Simulation summary

According to r²SCAN+U, FeCr2IrO8 [Cmmm] has a number of electrons in occupied 2p states per O atom of 4.9 and a barycentre of the filled part of the O 2p band referenced to the Fermi energy of -3.88 eV.

According to r²SCAN+U, K<sub>2</sub>PuF<sub>7</sub> (potassium plutonium fluoride) [C2/c, #15] has an electric field gradient (EFG) V<sub>zz</sub> at potassium nuclei of 1.11 ×10²¹ V/m², a η of the EFG at K of 0.85, an unsigned quadrupole coupling constant (QCC) of K of 1.62 MHz and a frequency of the uppermost K NQR line of 0.903 MHz.

At the a photodiode's simulation (drift-diffusion, with HSE06's gap and AMSET on r²SCAN's bands) level, Ca<sub>2</sub>ZrO<sub>4</sub> (calcium zirconium oxide) [Pbam, #55] shows a bandwidth-efficiency product of 0.00 GHz and a quantum efficiency η at λ = 248 nm of 0.00 %.

According to DFT (r2SCAN), Sr<sub>2</sub>InNbO<sub>6</sub> (strontium indium niobium oxide) [P2<sub>1</sub>/c, #14] has a length of lattice vector a of 5.734 Å, a b-axis length of 5.769 Å, a unit-cell parameter c of 9.947 Å and a unit-cell angle β of 125.29 °. When it is measured, a = 5.733, b = 5.748 Å (X-ray powder diffraction, on the paper's own axes).

At the DFT (r2SCAN) level, La3Th [Pm-3m] shows a compression modulus of 29 GPa.

According to DFT (r2SCAN), Cs<sub>4</sub>BiSb<sub>3</sub> (cesium bismuth antimonide) [P2<sub>1</sub>, #4] has a lattice thermal conductivity along the most conductive direction at room temperature (BTE, r2SCAN) of 0.37 W/mK.

According to DFT (r2SCAN), NaSCN [Pnma] has a compression modulus of 17 GPa.

At the r²SCAN+D3(BJ) level, InTaO4 [C2/m] shows a lowest zone-center optical phonon frequency (negative if imaginary) of 69.09 cm-1, an average high-frequency dielectric constant of 3.915 and an orientationally averaged refractive index in the long-wavelength limit of 1.979.

According to hybrid DFT (HSE06), CdAlAsSe [R3m] has a length of lattice vector a of 4.125 Å, a unit-cell parameter c of 20.73 Å, a density ρ of 4.783 g cm⁻³, a mean nearest-neighbour (NN) spacing of 2.485 Å and a shortest nearest-neighbor distance of 2.421 Å.

At the DFT (r2SCAN) level, the Mössbauer hyperfine parameters of 189Os in Sr<sub>3</sub>MgOs<sub>2</sub>O<sub>9</sub> (strontium magnesium osmium oxide) [P-3m1, #164] shows an osmium isomer shift δ<sub>IS</sub> (rel. to Ir-189 source) of -0.11 mm/s.

At the DFT (r2SCAN) level, Th<sub>2</sub>C<sub>2</sub>As [C2/c, #15] shows a density ρ of 9.13 g cm⁻³, an energy above the convex hull of competing phases of -47 meV/atom, a crystal binding energy relative to isolated atoms of 6.92 eV atom⁻¹ and a DOS at E<sub>F</sub> of 0.16 per eV per atom.

According to DFT (r2SCAN), Ca<sub>2</sub>Pt<sub>3</sub>Si (calcium platinum silicide) [P6<sub>3</sub>/mmc, #194] has a spectral reflectance R(λ) at 450 nm of 45 %, a spectral reflectance R(λ) at 550 nm of 55 %, a spectral reflectance R(λ) at 633 nm of 56 % and a spectral reflectance R(λ) at 650 nm of 58 %.

According to MACE-MPA-0 (machine-learned potential), the Hf-Pd-Zn compound Hf<sub>3</sub>Pd<sub>2</sub>Zn [P4mm, #99] has a lowest zone-center optical phonon frequency (negative if imaginary) of 58.63 cm-1.

At the DFT (r2SCAN) level, Pd3AuGa2 [Ibam] shows an ε′(633 nm) of -7.8 and an imaginary part of the dielectric function at 633 nm of 22.

At the r²SCAN+D3(BJ)+SOC level, a 2D form of AcFBrI [R3m, #160] (thickness of 2 layers) shows a cleavage energy of 0.19 J/m2.

According to DD-r²SCANH with spin-orbit coupling, cadmium orthosilicate (Cd<sub>2</sub>SiO<sub>4</sub>) [Fddd, #70] has a computed electronic band gap of 4.49 eV.

At the r²SCAN+U level, YMnGaO<sub>5</sub> (yttrium manganese gallium oxide) [Pbam, #55] shows a largest phonon frequency in the Brillouin zone of 781 cm-1, a mean vibrational frequency of 394 cm-1, a first-moment Debye temperature of 756 K, a maximum phonon gap width Δω<sub>max</sub> of 0 cm-1, a zero-point energy of 73.3 meV/atom and a heat capacity per unit mass at constant volume and 298 K of 0.498 J/(g K).

According to DFT (r2SCAN), the Mg-Au-In compound Mg<sub>2</sub>Au<sub>8</sub>In [Immm, #71] has a product of resistivity and electron mean free path along the least favourable axis of 21.5 ×10⁻¹⁶ Ω m².

According to DFT (r2SCAN), ZrNbGe<sub>2</sub>Sb<sub>2</sub> [P4mm, #99] has a phonon-limited basal-plane resistivity at room temperature of 21.87 uOhm cm, a phonon-induced electrical resistivity in the c direction at room temperature of 114.7 uOhm cm, a λ of 0.297 and an electron mean free path λ (300 K) of 9.726 nm.

According to DFT (r2SCAN), Hf<sub>2</sub>Mo<sub>3</sub>Si<sub>4</sub> (hafnium molybdenum silicide) [P4<sub>1</sub>2<sub>1</sub>2, #92] (elements: metals) has a formation energy of the most stable exchange antisite pair of 1.49 eV.

According to DFT (r2SCAN), Ir3Ga2S2 [R-3m] has a product of resistivity and electron mean free path along the least favourable axis of 17.0 ×10⁻¹⁶ Ω m².

At the HSE06 + spin-orbit coupling level, free carriers (electrons) in ferroelectric cesium dihydrogen phosphate shows a peak τ-scaled power factor σS²/τ at room temperature of 2.9 ×10¹⁰ W/(m K² s), a peak τ-scaled power factor σS²/τ at 600 K of 8.0 ×10¹⁰ W/(m K² s) and a peak τ-scaled power factor σS²/τ at 900 K of 14 ×10¹⁰ W/(m K² s).

At the r²SCAN+rVV10 level, NbNi<sub>3</sub>Se<sub>5</sub> (niobium nickel selenide) [Pnma, #62] shows a maximum magnetic moment on an individual atom of 0.99 μB, a saturation magnetization of 0.00 T and a Fermi-level spin polarization magnitude of 0.00 %.

According to DFT (r2SCAN), the Hf-Ti-Zn compound Hf<sub>4</sub>TiZn [P4/mmm, #123] has a magnetic moment per atom of 0.00 Bohr magnetons per atom.